Calculated properties

r2SCAN+U run on SnFeCu2S4 (P-42m, #111) (remark: without LO-TO splitting) finished: highest zone-center phonon frequency = 329 cm-1; vs lab value: SnFeCu2S4 (I-42m): highest zone-centre phonon = 350 cm⁻¹ (nanostructure, 295 K, far-infrared reflectivity)
SCAN run on TiAg2Cs2S4 (P4_2/mcm, #132) finished: formation energy = -1.2 eV/atom
r2SCAN, Reuss's bound at 300 K run on Al2IrGd (Cmcm, #63) finished: Reuss bulk modulus at 300 K by r2SCAN = 91.0 GPa
DFT-r2SCAN run on Ga2Au3Ca2 (Cmcm, #63) finished: formation energy = -0.7 eV/atom
r2SCAN+rVV10 run on CuK2Te2 (C2/m, #12) finished: interband ε2 (3 eV) = 0.24, interband ε2 (5 eV) = 5.2
DFT-r2SCAN run on D019 Ir3W, W 4f XPS peak, reference: tungsten, in space group 229 finished: binding energy from the Fermi level = 32.17 eV, binding energy shift = 0.77 eV, initial state part of the shift = 0.99 eV, screening part of the shift = -0.22 eV
B3PW91 run on AlInCaSe4 (I-4, #82), biaxially strained by -2% in the (100) plane finished: calculated band gap = 3.6 eV
PET-OMAD-S (machine-learned potential) run on Sc4YN5 (I4/m) (remark: without LO-TO splitting) finished: highest zone-center phonon frequency = 577 cm-1
r2SCAN and r2SCAN+rVV10 run on SnCa2Te3 (Immm, #71) finished: static dielectric constant = 47
DFT-HSE06 run on Al17O21N3 (P1), O vacancy, site 1a at 0.84 0.58 0.82 (remark: further charges may be stable) finished: transition level above valence band (+2/+1) = 2.24 eV, transition level below conduction band (+2/+1) = 3.63 eV, transition level above valence band (+1/0) = 2.67 eV, transition level below conduction band (+1/0) = 3.20 eV
DFT-HSE06 run on Sn2ZnZr (P4/mmm, #123), at a pressure of 1.5 GPa finished: lowest optical phonon at the zone centre (negative if imaginary) = 68.77 cm⁻¹
DFT-r2SCAN run on Al9Fe2La (P6/mmm, #191) finished: mean Bader basin volume (La) = 25.2 Å³, mean Bader basin volume (Fe) = 34.4 Å³, mean Bader basin volume (Al) = 12.6 Å³